Calculated properties

MnV5(PO4)6 (P1)
functional: r2SCAN+U
C24: -15.6 GPa
C25: 1.6 GPa
C26: -34.7 GPa
C34: -8.7 GPa
C35: -13.0 GPa
C36: -7.4 GPa

C18H28Cl4N4O10S2Zn (P-1)
functional: r2SCAN+rVV10
C24: -5.6 GPa
C25: -2.8 GPa
C26: -0.9 GPa
C34: -2.2 GPa
C35: -3.7 GPa
C36: 3.5 GPa

AgSbS (Pnma)
functional: r2SCAN+rVV10
C11: 68.5 GPa
C12: 33.0 GPa
C13: 45.8 GPa
C22: 70.6 GPa
C23: 44.0 GPa
C33: 63.9 GPa

CoPd8 (I4/mmm)
functional: r2SCAN
C11: 288 GPa
C12: 104 GPa
C13: 156 GPa
C33: 231 GPa
C44: 93.9 GPa
C66: 37.3 GPa

YNi2Sn2 (C2/m)
functional: r2SCAN
C11: 150 GPa
C12: 68.7 GPa
C13: 94.1 GPa
C22: 132 GPa
C23: 88.6 GPa
C33: 138 GPa

MnF3 (P-1)
functional: r2SCAN+U
C24: 0.0 GPa
C25: 1.6 GPa
C26: -8.0 GPa
C34: 3.1 GPa
C35: 8.5 GPa
C36: 16.3 GPa

thortveitite-type Mn2P2O7
functional: r2SCAN+U
C46: 2.7 GPa

Zn3Fe8GaO16 (Pm)
functional: r2SCAN+U
C46: -2.6 GPa

MnInHfS3 (Cmcm)
functional: r2SCAN
C11: 98.7 GPa
C12: 15.6 GPa
C13: 19.7 GPa
C22: 48.7 GPa
C23: 22.8 GPa
C33: 178 GPa

Hf5CN4 (I4/m)
functional: r2SCAN
C16: 35.5 GPa

Mg2Ag8Sb (C2/m)
functional: r2SCAN
C11: 127 GPa
C12: 76.4 GPa
C13: 52.5 GPa
C22: 106 GPa
C23: 69.8 GPa
C33: 131 GPa

magnesite (MgCO3)
functional: r2SCAN
C11: 269 GPa
C12: 76.4 GPa
C13: 60.8 GPa
C33: 160 GPa
C44: 59.2 GPa
C14: 20.6 GPa
measured: C11 259 GPa (ultrasonic), C12 82.9 GPa (Brillouin spectroscopy), C13 58.8 GPa (magnesite), C33 156 GPa (ultrasonic), C44 54.8 GPa (ultrasonic)

SrPt2Al2 (I4/mmm)
functional: r2SCAN
C11: 139 GPa
C12: 72.0 GPa
C13: 79.8 GPa
C33: 131 GPa
C44: 44.2 GPa
C66: 29.3 GPa

CsHPO3F (P-1)
functional: r2SCAN
C44: 5.2 GPa
C55: 10.4 GPa
C66: 5.6 GPa
C14: -1.8 GPa
C15: -1.2 GPa
C16: 0.9 GPa

C6H11N3O3 (P2_1)
functional: r2SCAN+rVV10
C46: 0.9 GPa

Na2ThAs2 (P-3m1)
functional: r2SCAN+rVV10
C11: 102 GPa
C12: 30.7 GPa
C13: 29.1 GPa
C33: 66.0 GPa
C44: 28.9 GPa
C14: 2.2 GPa

AgCrZrS4 (Cm)
functional: r2SCAN
C11: 54.7 GPa
C12: 26.6 GPa
C13: 50.2 GPa
C22: 137 GPa
C23: 39.8 GPa
C33: 102 GPa

C8H8Cl2N4Zn (Ccce)
functional: r2SCAN+rVV10
C11: 45.7 GPa
C12: 9.9 GPa
C13: 30.9 GPa
C22: 20.6 GPa
C23: 11.1 GPa
C33: 47.4 GPa

Ca3AgZn3 (C2/m)
functional: r2SCAN
C44: 25.1 GPa
C55: 17.0 GPa
C66: 23.1 GPa
C15: 0.5 GPa
C25: 3.5 GPa
C35: 0.4 GPa

MnPd6Sb2 (C2/m)
functional: r2SCAN
C44: 43.7 GPa
C55: 28.3 GPa
C66: 46.4 GPa
C15: 17.0 GPa
C25: 6.4 GPa
C35: -17.1 GPa

LaIrAl (Pnma)
functional: r2SCAN
C44: 50.3 GPa
C55: 31.7 GPa
C66: 50.2 GPa

ScZrB24 (R-3m)
functional: r2SCAN
C11: 545 GPa
C12: 93.5 GPa
C13: 57.6 GPa
C33: 580 GPa
C44: 188 GPa
C14: -51.4 GPa

Hf2NbAl (P4/mmm)
functional: r2SCAN
C11: 151 GPa
C12: 123 GPa
C13: 93.6 GPa
C33: 164 GPa
C44: 78.2 GPa
C66: 74.5 GPa

Nb2CoSi2 (Immm)
functional: r2SCAN
C11: 344 GPa
C12: 154 GPa
C13: 119 GPa
C22: 381 GPa
C23: 119 GPa
C33: 428 GPa

MgZnS2 (Pmc2_1)
functional: r2SCAN
C11: 106 GPa
C12: 52.6 GPa
C13: 43.4 GPa
C22: 106 GPa
C23: 46.9 GPa
C33: 116 GPa

double perovskite Ba2MgWO6
functional: r2SCAN
C11: 217 GPa
C12: 94.8 GPa
C44: 100 GPa

YSc3Se6 (P2_1/m)
functional: r2SCAN
C44: 42.7 GPa
C55: 29.3 GPa
C66: 26.2 GPa
C15: 7.9 GPa
C25: -0.3 GPa
C35: -4.8 GPa

Zr3O3N2 (Cmc2_1)
functional: r2SCAN
C44: 88.0 GPa
C55: 88.2 GPa
C66: 32.7 GPa

Ti2TaW2Mo4 (C2/m)
functional: r2SCAN
C46: 1.7 GPa

BiAlS2 (C2/c)
functional: r2SCAN
C11: 241 GPa
C12: 22.8 GPa
C13: 27.6 GPa
C22: 135 GPa
C23: 49.9 GPa
C33: 129 GPa

NiV2S4 (C2/m)
functional: r2SCAN
C44: 67.1 GPa
C55: 60.1 GPa
C66: 43.6 GPa
C15: -13.0 GPa
C25: 4.3 GPa
C35: -4.3 GPa

VPtGa (P2_1/m)
functional: r2SCAN
C46: 5.0 GPa